DFT results

| compound | symmetry | method | remark | formation enthalpy [eV per atom] | experiment |
|---|---|---|---|---|---|
| GaN | - | GGA-PBEsol | - | -0.61 | formation enthalpy = -37.7 kcal/mol, or -0.817 eV/atom (N2 equilibrium pressure) |
| LaC8 | Fmmm | r²SCAN | - | -0.08 | - |
| ordered K₁.₅Na₀.₅PO₃F | P3̄m1 | HSE | - | -2.50 | - |
| RbFePdF6 | Pnma | r²SCAN+U | - | -2.36 | - |
| ordered InSe₀.₅S₀.₅ | Cm | r²SCAN+rVV10 | - | -0.70 | - |
| BiTl₂NaCl₆ | Fm3̄m | r²SCAN+rVV10 | - | -1.38 | - |
| CsHgSbSe3 | P21/c | r²SCAN+rVV10 | - | -0.66 | - |
| Rb₅Br₇ | P2/m | r²SCAN | - | -1.67 | - |
| LiBO₂ | I4̄2d | r²SCAN | - | -2.56 | LiBO2 (P21/c): formation enthalpy = -1017.9 kJ/mol |
| MnLaO₃ | C2/c | r²SCAN+U | - | -3.01 | MnLaO3 (Pnma): formation enthalpy = -1425 kJ/mol, or -2.954 eV/atom (298.15 K, experimental standard enthalpy) |
| GaYF₆ | R3̄ | r²SCAN+rVV10 | - | -3.68 | - |
| AcCuBi2 | P4/nmm | r²SCAN+rVV10 | - | -0.62 | - |
| BiBr₂F | Cmcm | optB86b-vdW | - | -1.27 | - |
| MgAgAs-type SnAuSc | - | SCAN | doubtful: it includes the strain energy of another functional's geometry | -1.06 | - |
| Pt₃As₂P₄ | Pbca | r²SCAN | - | -0.70 | - |
| TcMnO₃ | R3̄ | r²SCAN+U | - | -1.88 | - |